Calculated properties

* hexagonal Cr2N, spin polarization neglected: r2SCAN meta-GGA formation energy -0.25 eV/atom [experimental value: Cr2N (P-31m): formation enthalpy = -30.5 kcal/mol, or -0.441 eV/atom (298 K)]
* monoclinic TiSi17N24 in Pm, No. 6: r2SCAN meta-GGA formation energy -1.28 eV/atom
* Ti8CO4 in P-4m2: r2SCAN+rVV10 formation energy -1.93 eV/atom
* tetragonal potassium platinum chloride (K10Pt5Cl24) in P4/mmm, No. 123: HSEsol formation energy -1.41 eV/atom
* orthorhombic magnesium cadmium mercury selenide (Mg2Cd3Hg3Se8) in P222, No. 16: r2SCAN meta-GGA formation energy -0.73 eV/atom
* orthorhombic lanthanum iridium platinum phosphide (La2IrPtP2) in Imm2, No. 44, spin polarization neglected: r2SCAN meta-GGA formation energy -1.44 eV/atom
* cubic Na2YTl intermetallic in Fm-3m, No. 225: r2SCAN meta-GGA formation energy 0.09 eV/atom
* monoclinic cerium chromium osmium oxide (CeCrOsO6) in P2_1/c, No. 14: r2SCAN+U formation energy -2.36 eV/atom
* MgNi3C in Pm-3m: r2SCAN meta-GGA formation energy -0.11 eV/atom
* monoclinic lithium iron selenide (LiFeSe2) in Pc, No. 7: r2SCAN meta-GGA formation energy -0.66 eV/atom
* rhombohedral CaAc3P2Te2 in R-3m, No. 166: r2SCAN meta-GGA formation energy -1.85 eV/atom
* RbIO4 in I41/a: r2SCAN meta-GGA formation energy -0.79 eV/atom
* orthorhombic thallium aluminum fluoride (TlAlF4) in Cmcm, No. 63: HSE06 hybrid DFT formation energy -3.11 eV/atom
* tetragonal ordered CrTe0.5Se0.5 in P4/mmm, No. 123: r2SCAN meta-GGA formation energy -0.47 eV/atom
* tetragonal tantalum tungsten antimonide (TaWSb2) in P-4m2, No. 115, spin polarization neglected: r2SCAN meta-GGA formation energy 1.47 eV/atom
* triclinic Ge2O3(SO4) in P1, No. 1: r2SCAN+U formation energy -1.58 eV/atom
* trigonal SrBeAsH in P3m1, No. 156: r2SCAN meta-GGA formation energy -0.86 eV/atom
* rhombohedral potassium magnesium chloride (K4MgCl6) in R-3c, No. 167: r2SCAN meta-GGA formation energy -2.24 eV/atom
* CuCd2InSe4 in I-4: r2SCAN+rVV10 formation energy -0.63 eV/atom
* trigonal sodium cobalt iron fluoride (NaCoFeF6) in P312, No. 149: r2SCAN+U formation energy -2.64 eV/atom
* orthorhombic cesium copper palladium sulfide (Cs3CuPdS4) in Cmc2_1, No. 36, spin polarization neglected: r2SCAN meta-GGA formation energy -0.92 eV/atom
* triclinic calcium uranium oxide (CaU4O13) in P-1, No. 2: r2SCAN meta-GGA formation energy -3.25 eV/atom
* Ta3N5 in Cmcm: r2SCAN meta-GGA formation energy -1.27 eV/atom [experimental value: formation enthalpy = -849.8 kJ/mol (powder, high-temperature oxide melt drop solution calorimetry)]
* tetragonal (NO2)BF4 in I-4, No. 82: optB86b-vdW formation energy -1.77 eV/atom